crystal  space group  functional  remark  result  measured
Nb₆Ga₂C  P4/mmm  MACE-MPA-0 (machine-learned potential)  -  G_VRH 64.92 GPa; E_Hill 175.3 GPa; c11 289.3 GPa; c12 131.6 GPa; c13 170.4 GPa; c33 237.1 GPa  -
InGaPSb  P4̄m2  DFT (PBEsol)  -  G_VRH 29.25 GPa; E_Hill 75.04 GPa; c11 101.2 GPa; c12 27.16 GPa; c13 43.46 GPa; c33 87.44 GPa  -
Mg₆HgO₇  I4/mmm  SevenNet-0 (machine-learned potential)  -  G_VRH 63.39 GPa; E_Hill 166.6 GPa; c11 272.9 GPa; c12 92.24 GPa; c13 103.1 GPa; c33 210.3 GPa  -
Ti₃Ni₃GeSi₂  P6̄2m  PET-OMat-S (machine-learned potential)  -  G_VRH 79.72 GPa; E_Hill 205.1 GPa; c11 249.6 GPa; c12 96.42 GPa; c13 130.7 GPa; c33 223.5 GPa  -
Mo2TaNbC4  Pmmm  PET-OMAD-S (machine-learned potential)  -  G_VRH 146.8 GPa; E_Hill 380.0 GPa; VRH Poisson's ratio 0.295; polycrystalline longitudinal sound velocity 7.079 km s⁻¹; polycrystalline transverse sound velocity 3.819 km s⁻¹; θD from elastic constants 577.8 K  -
KErS₂  P6₃/mmc  PET-OMat-S (machine-learned potential)  -  G_VRH 27.66 GPa; E_Hill 68.41 GPa; c11 89.61 GPa; c12 26.49 GPa; c13 21.36 GPa; c33 74.23 GPa  -
Ti₂N₂S  P3̄m1  MACE-MPA-0 (machine-learned potential)  -  G_VRH 52.96 GPa; E_Hill 141.1 GPa; c11 226.9 GPa; c12 116.9 GPa; c13 91.45 GPa; c33 211.3 GPa  -
Mg₄SeSTe₂  Aem2  r2SCAN meta-GGA  -  G_VRH 16.51 GPa; E_Hill 44.21 GPa; VRH Poisson's ratio 0.339; polycrystalline longitudinal sound velocity 4.487 km s⁻¹; polycrystalline transverse sound velocity 2.217 km s⁻¹  -
magnesium antimonate  P4̄2₁m  SevenNet-0 (machine-learned potential)  -  G_VRH 73.65 GPa; E_Hill 189.4 GPa; c11 206.4 GPa; c12 124.2 GPa; c13 101.0 GPa; c33 261.4 GPa  -
wurtzite indium antimonide  P6₃mc  PET-OMAD-S+D3(BJ) (machine-learned potential)  -  G_VRH 18.07 GPa; E_Hill 47.43 GPa; c11 67.40 GPa; c12 32.37 GPa; c13 25.53 GPa; c33 77.15 GPa  InSb (F-43m): shear modulus = 22.1 GPa (isotropic average of measured elastic constants); InSb (zincblende, F-43m): Young's modulus = 61.9 GPa (isotropic polycrystal average)
MgHg₂ZnSe₄  P4̄2m  DFT (PBEsol)  -  G_VRH 16.97 GPa; E_Hill 46.00 GPa; c11 67.82 GPa; c12 47.01 GPa; c13 46.17 GPa  -
Ba₂ZrTiN₄  I4̄  optB88-vdW  -  G_VRH 28.00 GPa; E_Hill 76.08 GPa; c11 183.5 GPa; c12 62.80 GPa; c13 73.26 GPa  -
Pt₂AgCu₅  P4/mmm  EAM (force field)  -  G_VRH 39.74 GPa; E_Hill 108.6 GPa; c11 165.4 GPa; c12 109.9 GPa; c13 127.4 GPa; c33 156.2 GPa  -
Mg₆Se₂TeS₃  P1  r2SCAN meta-GGA  -  G_VRH 18.51 GPa; E_Hill 49.59 GPa; VRH Poisson's ratio 0.340; polycrystalline longitudinal sound velocity 5.159 km s⁻¹; polycrystalline transverse sound velocity 2.542 km s⁻¹  -
RbAlPH  P6₃mc  r2SCAN meta-GGA  -  G_VRH 27.50 GPa; E_Hill 67.80 GPa; c11 92.35 GPa; c12 34.38 GPa; c13 19.71 GPa  -
Fe₂PbO₄  Fd3̄m  SevenNet-0 (machine-learned potential)  not the ground state  G_VRH 18.88 GPa; E_Hill 53.34 GPa; c11 134.9 GPa; c12 85.15 GPa; c44 15.69 GPa; VRH Poisson's ratio 0.413  -
CsCdBi  P4/nmm  PET-MAD-S 1.6 (machine-learned potential)  -  G_VRH 9.27 GPa; E_Hill 23.26 GPa; c11 34.27 GPa; c12 4.74 GPa; c13 10.26 GPa; c33 23.41 GPa  -
Cu₂HgPbS₃Se  Cm  PET-OMAD-S (machine-learned potential)  -  G_VRH 18.56 GPa; E_Hill 50.69 GPa; VRH Poisson's ratio 0.365; polycrystalline longitudinal sound velocity 3.644 km s⁻¹; polycrystalline transverse sound velocity 1.679 km s⁻¹; θD from elastic constants 199.8 K  -
Mg₄IrCuGe₂  P6̄m2  MACE-MPA-0 (machine-learned potential)  -  G_VRH 41.11 GPa; E_Hill 105.1 GPa; c11 145.8 GPa; c12 80.83 GPa; c13 28.69 GPa; c33 148.7 GPa  -
Cd₂HgTe₃  P3m1  Stillinger-Weber (force field)  -  G_VRH 17.98 GPa; E_Hill 47.26 GPa; c11 68.68 GPa; c12 30.64 GPa; c13 28.21 GPa; c33 70.98 GPa  -
HfMoSi₃C₅  P3m1  PET-MAD-S 1.6 (machine-learned potential)  -  G_VRH 99.53 GPa; E_Hill 256.6 GPa; c11 360.4 GPa; c12 108.3 GPa; c13 117.5 GPa; c33 422.4 GPa  -
La₂AlTe  Cmcm  PET-MAD-S 1.6 (machine-learned potential)  -  G_VRH 23.33 GPa; E_Hill 61.34 GPa; VRH Poisson's ratio 0.315; polycrystalline longitudinal sound velocity 3.918 km s⁻¹; polycrystalline transverse sound velocity 2.038 km s⁻¹; θD from elastic constants 214.0 K  -
ZnSnAs2  Ama2  PET-OMAD-S (machine-learned potential)  -  G_VRH 28.34 GPa; E_Hill 72.96 GPa; largest normal-mode wavenumber at the simulation cell's Brillouin-zone center 254.8 cm⁻¹; energy relative to the ordered I4̄2d structure 14.39 meV/atom; VRH Poisson's ratio 0.287; polycrystalline longitudinal sound velocity 4.141 km s⁻¹  ZnSnAs2 (I-42d): Young's modulus = 98 GPa
InAlBi₂  Amm2  MACE-MPA-0 (machine-learned potential)  -  G_VRH 11.16 GPa; E_Hill 30.19 GPa; largest normal-mode wavenumber at the simulation cell's Brillouin-zone center 241.1 cm⁻¹; energy relative to the ordered I4̄2d structure 7.595 meV/atom; VRH Poisson's ratio 0.353; polycrystalline longitudinal sound velocity 2.762 km s⁻¹  -
TiNb₁₅  Pm3̄m  PET-OMAD-S (machine-learned potential)  -  G_VRH 20.03 GPa; E_Hill 57.41 GPa; c11 188.9 GPa; c12 120.3 GPa; c44 13.74 GPa; VRH Poisson's ratio 0.433  -
Ba₃Mg₂Cu₂Sb₄  P3̄m1  DFT (PBEsol)  -  G_VRH 29.32 GPa; E_Hill 72.29 GPa; c11 90.00 GPa; c12 29.46 GPa; c13 25.53 GPa  -
ZrSn₃SSe₇  P3m1  optB88-vdW  -  G_VRH 18.70 GPa; E_Hill 46.98 GPa; c11 101.5 GPa; c12 26.31 GPa; c13 14.52 GPa  -
Ga₆P₂AsSb₃  P3m1  PET-OMat-S (machine-learned potential)  -  G_VRH 32.18 GPa; E_Hill 80.46 GPa; c11 99.11 GPa; c12 31.98 GPa; c13 27.03 GPa; c33 112.7 GPa  -
Ti₄C₂GeCd  P6̄m2  SevenNet-l3i5 (machine-learned potential)  -  G_VRH 59.23 GPa; E_Hill 151.3 GPa; c11 209.8 GPa; c12 74.45 GPa; c13 65.40 GPa; c33 189.3 GPa  -
CoNiCuSn₂  P3m1  PET-OMat-S (machine-learned potential)  -  G_VRH 48.63 GPa; E_Hill 128.7 GPa; c11 194.3 GPa; c12 111.7 GPa; c13 67.81 GPa; c33 210.6 GPa  -
Ti₈Fe₃Ni  P422  PET-OMat-S (machine-learned potential)  -  G_VRH 12.92 GPa; E_Hill 37.54 GPa; c11 160.4 GPa; c12 157.3 GPa; c13 87.05 GPa; c33 206.5 GPa  -
MgHgZn₃Se₅  Imm2  PET-MAD-S 1.6 (machine-learned potential)  -  G_VRH 23.23 GPa; E_Hill 61.08 GPa; VRH Poisson's ratio 0.315; polycrystalline longitudinal sound velocity 3.960 km s⁻¹; polycrystalline transverse sound velocity 2.059 km s⁻¹; θD from elastic constants 235.5 K  -